Task: estimate the r2SCAN+D4 result for TeCl2F2 (P-421m).
Answer: formation energy -1.48 eV per atom

Q: What does r2SCAN+D4 give for YH2Cl (R-3m)?
A: The exfoliation energy is 10.9 meV/Å², the depth of a free layer's highest filled level below the vacuum's is 5.48 eV, the net moment of a free layer is 0 μB per nm², the theoretical excess of a free layer's least direct gap over its band gap is 0.13 eV and the theoretical excess of a free layer's band gap over the crystal's is 0.05 eV.

Q: What does DFT (r2SCAN) give for the CoFeB2 (100) surface (No. 119) (7.3 Å film)?
A: The density of states within about 0.2 eV of the Fermi level is 0.500 states/eV per atom, the spin polarisation near the Fermi level is -21.35 % and the largest spin moment on one atom is 2.211 μB.

Task: estimate the DFT (r2SCAN) result for Li5NaO3 (No. 166).
Answer: volume 9.8 Å³ per atom

Q: What does r2SCAN+rVV10 give for zinc-blende HgSe (F-43m)?
A: The volume is 29.0 Å³ per atom.
Measurements on it find a volume of 27.98 Å³/atom (diffraction).

Q: What does DFT (r2SCAN) give for SnRa4Se2 (No. 141)?
A: The formation energy is -1.47 eV per atom.

Task: estimate the EAM (force field) result for elemental silver (Ag) (No. 225) (-0.75% biaxial strain in the (001) plane).
Answer: energy relative to the unstrained cell 0.584 meV/atom and mean in-plane stress, positive in tension -0.748 GPa

Task: estimate the DFT (r2SCAN) result for Mg2ScCaSi2 (No. 31).
Answer: formation energy -0.45 eV per atom